First-principles data

At the PBEsol level, hexagonal Sn2CoFe (P6/mmm) shows a density of states within about 0.4 eV of the Fermi level of 0.887 states/eV per atom, a spin polarisation near the Fermi level of -12.27 % and a largest spin moment on one atom of 1.976 μB. According to PBEsol, Ag has a bulk modulus of 121 GPa. As measured, Ag (Fm-3m) has a bulk modulus of 101 GPa. According to r2SCAN, Ca2RhNbO6 (P21/m) has a density of 5.26 g/cm³, an energy above competing phases of 16 meV/atom and a cohesive energy of 5.97 eV/atom. According to r2SCAN+D4, monoclinic ordered Si3I0.5Br0.5 (P21/m) (NSP calculation) has a density of 3.19 g/cm³. According to r2SCAN+D4, tetragonal ScPS4 (P4/nbm) has a lowest optical vibration at Γ of 93 cm⁻¹, a highest vibration at Γ, with the longitudinal shift of 589 cm⁻¹ and a least principal static permittivity of 4.89. According to r2SCAN+U, tetragonal TiCrLiO4 (P-4m2) has a largest atomic moment of 2.38 μB, a magnetisation of 0.00 T and a lead of parallel spins over the best other order of -27 meV per magnetic atom. At the r2SCAN level, tetragonal ZnMn2P2 (P-4m2) shows a calculated least direct gap of 1.38 eV. At the r2SCAN level, trigonal WSiC2 (P3m1) shows a resistivity times mean free path, ρλ (mean over directions) of 17.46 10⁻¹⁶ Ω m², a resistivity times mean free path, ρλ (in the basal plane) of 16.68 10⁻¹⁶ Ω m², a resistivity times mean free path, ρλ (along c) of 19.29 10⁻¹⁶ Ω m², a Poisson's ratio (Hill average) of 0.281, a longitudinal speed of sound in a polycrystal of 6.855 km/s and a transverse speed of sound in a polycrystal of 3.782 km/s.